Simulation summary

formula & space group & system & theory & cell volume per atom [Å^3/atom] & experimental value \\
\hline
SrPd$_{3}$In$_{2}$ & P6mm & - & r²SCAN & 21 & - \\
CuHg & Pnma & - & r²SCAN & 17 & - \\
TbAlGeTe & P3m1 & - & GGA-PBEsol & 26 & - \\
Ag2Cu2OS & Cmm2 & -3% uniaxial strain along [100] & GGA-PBE & 19 & - \\
BaAgAs & P63/mmc & - & DFT-LDA & 26 & volume 27.32 Å³/atom (diffraction) \\
Na$_{2}$BaUOS$_{4}$ & Immm & - & r²SCAN & 24 & - \\
GdMnRuH$_{6}$ & F-43m & - & r²SCAN & 9 & - \\
cubic Rb$_{2}$Se & - & biaxially strained by +0.75% in the (001) plane & GGA-PBEsol & 42 & unstrained Rb2Se (Fm-3m): volume 42.97 Å³/atom (diffraction) \\
YMoIBr$_{5}$ & F222 & - & r²SCAN & 46 & - \\
CsLuHg4 & P6/mmm & - & r²SCAN & 31 & - \\
Ca$_{3}$LaBi$_{2}$ & I4mm & - & r2SCAN+rVV10 & 33 & - \\
TiWN & P3m1 & - & r²SCAN & 12 & - \\
Tl2Cu2SiS4 & Ibam & - & r2SCAN+rVV10 & 21 & - \\
NiCoFeO$_{4}$ & Imma & - & r2SCAN+U & 10 & - \\
KTh$_{2}$Se$_{6}$ & Immm & - & r2SCAN+rVV10 & 28 & - \\
Ga$_{2}$AlP$_{3}$ & P3m1 & - & PET-OMAD-S (machine-learned potential) & 20 & - \\
HfMnSb$_{2}$ & P-3m1 & - & r2SCAN+rVV10 & 23 & - \\
B$_{2}$AlP$_{2}$Sb & P3m1 & - & PET-OMAD-S (machine-learned potential) & 17 & - \\
YPtSb & F-43m & at p = 1.5 GPa & GGA-PBEsol & 23 & YPtSb (F-43m) at ambient pressure: volume 23.05 Å³/atom (diffraction) \\
SrLaTaVO$_{6}$ & Pc & - & r²SCAN & 13 & - \\
SrPb(CN$_{2}$)$_{2}$ & Pmc2$_{1}$ & - & r²SCAN & 17 & - \\
NiB & Cmcm & - & AM05 & 8 & volume 8.02 Å³/atom (diffraction) \\
Mg2TiSiO6 & R-3 & - & HSE & 9 & - \\
PdAsP & P-1 & - & r2SCAN+rVV10 & 18 & - \\
CsVF$_{4}$ & Pmmn & - & r2SCAN+U & 16 & - \\
BeTe & F-43m & at 1.5 GPa & PET-OMAD-S+D3(BJ) (machine-learned potential) & 21 & - \\
LiMn$_{6}$Zn$_{2}$Ge$_{4}$ & Amm2 & - & r²SCAN & 15 & - \\
Cd$_{2}$ZnGe & F-43m & - & BLYP & 22 & - \\
Cs$_{5}$V$_{2}$Sb$_{2}$As$_{2}$ & C2/m & - & r2SCAN+rVV10 & 36 & - \\
NiMn$_{2}$O$_{6}$ & P4$_{2}$/mnm & - & r2SCAN+U & 9 & - \\
MoAu$_{2}$ & P6/mmm & - & r²SCAN & 17 & - \\
Cu3OI & Pm-3m & - & GGA-PBEsol & 14 & - \\